Computed values

manganese gallium sulfide [I-4, No. 82] by r2SCAN -> volume 22 Å³/atom [lab value: MnGa2S4 (C2/c): volume = 20.77 Å³/atom (diffraction)]
Y8PtAu2 [C2/m, No. 12] by r2SCAN -> number of electrons in occupied 4d states per Y atom 2.1, mean energy of the filled yttrium 4d states measured from the Fermi level -1.53 eV, number of electrons in occupied 5d states per Pt atom 8.9, mean energy of the filled platinum 5d states measured from the Fermi level -3.71 eV, number of electrons in occupied 5d states per Au atom 9.5, mean energy of the filled gold 5d states measured from the Fermi level -5.08 eV
MgInSn3 [Ama2, No. 40] by r2SCAN (remark: metallic, and in good metals electrons carry most of the heat) -> ratio of bulk to shear moduli (K/G) 3.38, speed of sound (longitudinal) 3.09 km s⁻¹, shear sound velocity 1.42 km s⁻¹, mean acoustic wave velocity 1.60 km s⁻¹, Debye temperature 155 K, theoretical minimum κL 0.35 W/mK
Ba4RhP [C2/m, No. 12] by r²SCAN+rVV10 -> layer thickness d (between outermost atomic centres) 3.26 Å, interlayer d-spacing of the bulk 7.61 Å, shortest interlayer contact distance d_min 5.02 Å
magnesium orthogermanate [I-42m, No. 121] by MACE-MPA-0 (machine-learned potential) -> lowest zone-centre optic mode frequency (negative when imaginary) 204.4 cm^-1
tungsten(VI) chloride [R-3, No. 148] by HSE06+D3 -> volume 28 Å³/atom [lab value: volume = 25.50 Å³/atom (diffraction)]
LaAuIn [Pnma, No. 62] by r2SCAN -> CIE L* 79, a* (CIELAB colour) -2, b* value 10, CIELAB chroma C* 11
MgZn2(AsO4)2 [P2_1/c, No. 14], O vacancy, crystallographic site 4e at (0.28, 0.64, 0.46), synthesis conditions most favoring the defect by r²SCAN with HSE06 band edges (remark: further charges may be stable) -> defect formation energy ΔHD,q (q = +2, EF = EV) -3.30 eV, defect formation energy ΔHD,q (q = +1, EF = EV) -0.60 eV, defect formation energy ΔHD,q (q = 0, EF = EV) 1.06 eV
HfPdIn [P6_3/mmc, No. 194] by PBEsol (remark: without LO-TO splitting) -> ω_max(Γ) 195 cm^-1
Pa2ScB6C3 [P6/mmm, No. 191] by r2SCAN -> dip position in the reflection spectrum 430 nm, reflectivity at the dip 39 %
MgNb3S6 [P6_322, No. 182] by r2SCAN -> ρλ along the worst axis 81.9 ×10⁻¹⁶ Ω m²
half-Heusler ScAuSn [F-43m, No. 216], neutral Sc vacancy, in the scandium-rich limit by r2SCAN -> E_f (unrelaxed) 3.37 eV